Sn3Bi2Se6 (space group Cmcm)
functional: optB86b-vdW
net spin moment: 0.00 Bohr magnetons per atom

InY4N5 (space group C2/m)
functional: r2SCAN
net spin moment: 0.00 Bohr magnetons per atom

Hf5Au3 (space group P4/mmm)
functional: r2SCAN
net spin moment: 0.00 Bohr magnetons per atom

SnRaAs2 (space group I4/mcm)
functional: r2SCAN+rVV10
net spin moment: 0.00 Bohr magnetons per atom

Sn2Ni3Co3 (space group R3m)
functional: BEEF-vdW
net spin moment: 0.55 Bohr magnetons per atom

UCuNaSe4 (space group P2_1/m)
functional: r2SCAN
net spin moment: 0.00 Bohr magnetons per atom

TaFeRbSe3 (space group P2_1/m)
functional: r2SCAN
net spin moment: 0.00 Bohr magnetons per atom

P (space group P-1)
functional: HSE06+D3
net spin moment: 0.00 Bohr magnetons per atom

Ba8Sr23RuO32 (space group Pmmm)
functional: r2SCAN
net spin moment: 0.00 Bohr magnetons per atom

CsRb3RhO4 (space group Cm)
functional: PBEsol
net spin moment: 0.33 Bohr magnetons per atom

Cs2AgF4 (space group Cmce)
functional: r2SCAN
net spin moment: 0.14 Bohr magnetons per atom
observed: saturation moment per atom = 0.1286 μB (saturation magnetization)

SnLu2O4 (space group Pmmn)
functional: r2SCAN+rVV10
net spin moment: 0.00 Bohr magnetons per atom

MoZrS3Te (space group P3m1)
functional: r2SCAN+D3(BJ)
remark: doubtful: two programs disagree under rVV10
net spin moment: 0.13 Bohr magnetons per atom

Ag3BaSe3 (space group Cmcm)
functional: r2SCAN+rVV10
net spin moment: 0.00 Bohr magnetons per atom

FeZr3Sc3Sb2 (space group P-62m)
functional: r2SCAN
net spin moment: 0.14 Bohr magnetons per atom

NiB2O4 (space group C2/c)
functional: r2SCAN+U
net spin moment: 0.00 Bohr magnetons per atom